DFT results

Q: What does r2SCAN meta-GGA give for Sc3Zn in Imma?
A: The calculated band gap is 0.00 eV.

Task: estimate the HSE06 hybrid DFT result for strontium yttrium oxide in Cmcm, no. 63.
Answer: calculated band gap 4.70 eV
In experiments on SrY2O4 (Pnma), the band gap is 6.1 eV (vacuum-ultraviolet reflectance).

Task: estimate the HSE06 hybrid DFT result for Cs2SrCaAs2 in P-4m2, no. 115.
Answer: calculated band gap 1.95 eV

Q: What does HSE06 hybrid DFT give for Li2Ta3N5 in C2/m, no. 12?
A: The calculated band gap is 0.00 eV.

Q: What does r2SCAN+U+rVV10 give for molybdenum oxydichloride in Cm, no. 8?
A: The calculated band gap is 0.00 eV.

Q: What does GGA-PBEsol give for Cd2HgS2Te in I-4m2 (remark: doubtful: the gap is so narrow that the bands may be crossed or inverted)?
A: The calculated band gap is 0.10 eV.

Task: estimate the r2SCAN0 result for YScO3 in Imma.
Answer: calculated band gap 6.36 eV
Experiment gives YScO3 (phase not stated) a band gap of 5.8 eV (film, co-sputtered on Ge).

Q: What does r2SCAN meta-GGA give for BaNpF6 in Fm-3m, no. 225?
A: The calculated band gap is 2.09 eV.

Q: What does GGA-PBEsol give for Mn3Pd7 in C2/m, no. 12 (FM spin arrangement)?
A: The calculated band gap is 0.00 eV.

Q: What does M05-2X give for C7H5Br2NO2 in P-1, no. 2 (+2% axial strain in the [010] direction)?
A: The calculated band gap is 6.41 eV.

Q: What does HSE06 hybrid DFT give for Cs5HI4 in I4, no. 79?
A: The calculated band gap is 4.06 eV.

Task: estimate the HSE06 hybrid DFT result for C15H14O5 in P21, no. 4.
Answer: calculated band gap 4.18 eV

Task: estimate the HSE06 hybrid DFT result for TaFe4Al3 in P4/mmm.
Answer: calculated band gap 0.00 eV

Task: estimate the HSE06 hybrid DFT result for Cs2AuBr4 in P4/mmm, no. 123.
Answer: calculated band gap 1.40 eV

Task: estimate the HSE06 hybrid DFT result for Ag2CdGeSe3Te in Cm, no. 8 (-0.5% axial strain in the [100] direction).
Answer: calculated band gap 0.77 eV

Task: estimate the HSE06 hybrid DFT result for Bi5O7F in P-1, no. 2.
Answer: calculated band gap 3.67 eV

Q: What does HSE06 hybrid DFT give for Li4Y3MnSe8 in R-3m, no. 166?
A: The calculated band gap is 0.00 eV.

Task: estimate the r2SCAN meta-GGA result for SrNi2As2 in I4/mmm, no. 139.
Answer: calculated band gap 0.00 eV
In the lab, it shows a band gap of 0 eV (a metal, no gap).

Q: What does HSE06 hybrid DFT give for BaAg2SnF8 in P2/m, no. 10?
A: The calculated band gap is 3.44 eV.

Q: What does HSE06 hybrid DFT give for Ba3SrNb2O9 in P-3m1, no. 164?
A: The calculated band gap is 4.45 eV.

Task: estimate the r2SCAN meta-GGA result for zinc tantalate in C2/m, no. 12.
Answer: calculated band gap 4.44 eV
Experimentally, ZnTa2O6 (Pbcn) has a band gap of 4.36 eV.

Q: What does HSE06 hybrid DFT give for PmCrWO6 in P-31c, no. 163 (remark: 4f levels left out)?
A: The calculated band gap is 3.68 eV.

Task: estimate the HSE06 hybrid DFT result for MgCd2ZnSb4 in Pc.
Answer: calculated band gap 0.73 eV